We ran r²SCAN+rVV10 on triclinic C12H24Cl4CuN6O8S2 in P-1, no. 2 and found that its computed least direct gap is 1.73 eV.
We ran HSE06 hybrid DFT on tetragonal LiSr2BiO in P4/mmm, no. 123 and found that its computed least direct gap is 0.48 eV, its computed band gap with spin-orbit coupling is 0.10 eV and its computed least direct gap with spin-orbit coupling is 0.10 eV.
When orthorhombic K2AgF3 in Immm, no. 71 is calculated with HSE06 hybrid DFT, the computed least direct gap is 4.27 eV and the computed band gap with spin-orbit coupling is 4.10 eV.
Measurements on Tl2SnAs2Se6 (P-3) find a band gap of 1.08 eV (powder, diffuse reflectance). We ran HSE06 hybrid DFT on trigonal Tl2SnAs2Se6 in P-3, no. 147 and found that its computed least direct gap is 1.35 eV and its computed band gap with spin-orbit coupling is 1.03 eV.
We ran r²SCAN+rVV10 on NaLiNbBr6 in P-31c and found that its computed least direct gap is 0.23 eV.
We ran HSE06 hybrid DFT on Rb4SnO4 in P-1 and found that its computed least direct gap is 3.86 eV, its computed band gap with spin-orbit coupling is 3.80 eV and its computed least direct gap with spin-orbit coupling is 3.86 eV.
When monoclinic SrYCoO4 in C2, no. 5 is calculated with HSE06 hybrid DFT, the computed least direct gap is 3.02 eV and the computed band gap with spin-orbit coupling is 3.01 eV.
We ran r²SCAN+rVV10 on Sr3USc2As6 in C2/m and found that its computed least direct gap is 0.78 eV and its computed band gap with spin-orbit coupling is 0.58 eV.
We ran HSEsol on orthorhombic Rb2CuTaS4 in Fddd, no. 70 and found that its computed least direct gap is 3.58 eV, its computed band gap with spin-orbit coupling is 3.39 eV, its density is 4.07 g/cm³ and its energy above competing phases is -12 meV/atom.
We ran HSE06 hybrid DFT on orthorhombic Zn3Ga2Te4 in Pmm2, no. 25 and found that its computed least direct gap is 0.60 eV and its computed band gap with spin-orbit coupling is 0.59 eV.
We ran HSE06 hybrid DFT on monoclinic CaBeOsO5 in C2/c, no. 15 and found that its computed least direct gap is 1.09 eV.
We ran HSE06 hybrid DFT on monoclinic Zn2CoAsO6 in C2/c, no. 15 and found that its computed least direct gap is 4.36 eV and its computed band gap with spin-orbit coupling is 4.24 eV.
When orthorhombic NaYb(CO3)2 in Pmc2_1, no. 26 is calculated with HSE06 hybrid DFT, the computed least direct gap is 3.25 eV.
We ran r²SCAN+U on triclinic Ag2Co3(P2O7)2 in P-1, no. 2 and found that its computed least direct gap is 2.74 eV.
When monoclinic C12N2Br2F8 in P2_1/c, no. 14 is calculated with HSE06 hybrid DFT, the computed least direct gap is 2.90 eV and the computed band gap with spin-orbit coupling is 2.83 eV.
When 9R perovskite barium metasilicate is calculated with GW (G0W0@r²SCAN), the computed least direct gap is 6.65 eV, the quasiparticle weight at valence top is 0.80, the quasiparticle weight at conduction bottom is 0.84, the computed band gap with spin-orbit coupling is 6.37 eV and the computed least direct gap with spin-orbit coupling is 6.65 eV.
When trigonal Ba2H3I in P-3m1, no. 164 is calculated with HSE06 hybrid DFT, the computed least direct gap is 3.55 eV, the computed band gap with spin-orbit coupling is 3.15 eV and the computed least direct gap with spin-orbit coupling is 3.52 eV.
We ran HSE06 hybrid DFT on orthorhombic Tl5PS4Cl2 in Amm2, no. 38 and found that its computed least direct gap is 2.15 eV, its computed band gap with spin-orbit coupling is 1.86 eV and its computed least direct gap with spin-orbit coupling is 2.05 eV.
We ran HSE06 hybrid DFT on trigonal LiAgPuBr6 in P-31c, no. 163 and found that its computed least direct gap is 1.58 eV.
When ZnIn2GeN4 in I-42m is calculated with HSE06 hybrid DFT, the computed least direct gap is 1.58 eV, the density is 6.59 g/cm³ and the energy above competing phases is 84 meV/atom.
Experiment gives Ru2Si3 (Pbcn) a band gap of 0.7 eV (orthorhombic, resistivity vs temperature). We ran rev-vdW-DF2 on Ru2Si3 in Pbcn and found that its computed least direct gap is 0.54 eV.
When triclinic Ba10Cu5O17 in P-1, no. 2 is calculated with HSE06 hybrid DFT, the computed least direct gap is 1.12 eV.
When Li2C2 in Immm is calculated with HSE06 hybrid DFT, the computed least direct gap is 4.73 eV.
When K3SbBr2F6 in C2/m is calculated with r2SCAN meta-GGA, the computed least direct gap is 2.97 eV and the computed band gap with spin-orbit coupling is 2.91 eV.
When monoclinic Sr3BiAs in P2_1/c, no. 14 is calculated with HSE06 hybrid DFT, the computed least direct gap is 0.85 eV, the computed band gap with spin-orbit coupling is 0.64 eV and the computed least direct gap with spin-orbit coupling is 0.70 eV.
As measured, NiPS3 (C2/m) has a band gap of 1.8 eV (monoclinic layered, single crystal, spectroscopic ellipsometry). When NiPS3 in C2/m (on the r2SCAN+rVV10 structure) is calculated with PBE0, the computed least direct gap is 3.74 eV.
When rhombohedral CsPuBr6 in R-3m, no. 166 is calculated with HSE06 hybrid DFT, the computed least direct gap is 1.24 eV.
In experiments on AlAs (F-43m), the smallest direct gap is 3.0 eV (zincblende). We ran PBE0 on aluminum arsenide and found that its computed least direct gap is 3.49 eV.
When CsNa2AsO4 in I-42m is calculated with HSE06 hybrid DFT, the computed least direct gap is 5.22 eV.
When orthorhombic Rb2LiCaBr5 in Cmc2_1, no. 36 is calculated with HSE06 hybrid DFT, the computed least direct gap is 5.59 eV, the computed band gap with spin-orbit coupling is 5.46 eV and the computed least direct gap with spin-orbit coupling is 5.46 eV.
We ran HSE06 hybrid DFT on orthorhombic CsNb3O8 in Cmcm, no. 63 and found that its computed least direct gap is 4.40 eV, its computed band gap with spin-orbit coupling is 4.13 eV, its density is 4.55 g/cm³ and its energy above competing phases is -20 meV/atom.
We ran HSE06 hybrid DFT on monoclinic Zn2TeS in Cm, no. 8 and found that its computed least direct gap is 2.15 eV.